First-principles data

## Rh3Cu4 [I4/mmm, #139]
r²SCAN results
computed band gap: 0.00 eV

## Ta4Cr3C7 [R3, #146], uud spin arrangement
rMS-RPBEl results
computed band gap: 0.00 eV

## Cs(O2)4 [C2/m, #12]
HSE06 results
computed band gap: 0.08 eV

## Sb2Se2Te [R3m, #160]
HISS results
computed band gap: 0.68 eV

## Ta8CoSi3 [P4/mcc, #124]
r²SCAN results
computed band gap: 0.00 eV

## Sc2PdGa8 [P4/mmm]
r²SCAN results
computed band gap: 0.00 eV

## Ta5WCr4 [P4/mmm, #123]
HISS results
computed band gap: 0.00 eV

## YPd2Si2 [I4/mmm], on the lattice of ZrPd2Si2
LDA results
computed band gap: 0.00 eV
experiment: unstrained YPd2Si2 (I4/mmm): band gap = 0 eV (a metal, no gap)

## LaMgGe [P4/nmm, #129], non-spin-polarized
r²SCAN results
computed band gap: 0.00 eV

## beryllium bromide [Ibam, #72]
HSEsol results
computed band gap: 6.42 eV

## PdTe2 [P-3m1]
HSE06+D3(BJ) results
computed band gap: 0.00 eV
experiment: band gap = 0 eV (a metal, no gap)

## GeSb2S2Te2 [R3m, #160], +3.6% shear, axes [11-20] and [0001]
LDA results
computed band gap: 0.00 eV

## Os3As2 [P-3m1, #164], +1.5% shear, axes [0001] and [11-20]
HISS results
computed band gap: 0.00 eV

## InAlBAs3 [Pmn21, #31]
HSE06 results
computed band gap: 1.03 eV

## NiPt, (001)-oriented film, about 8 Å thick, with cobalt in place of the outermost nickel
HSE06 results
computed band gap: 0.00 eV

## CuAl7 [C2/m]
r²SCAN results
computed band gap: 0.00 eV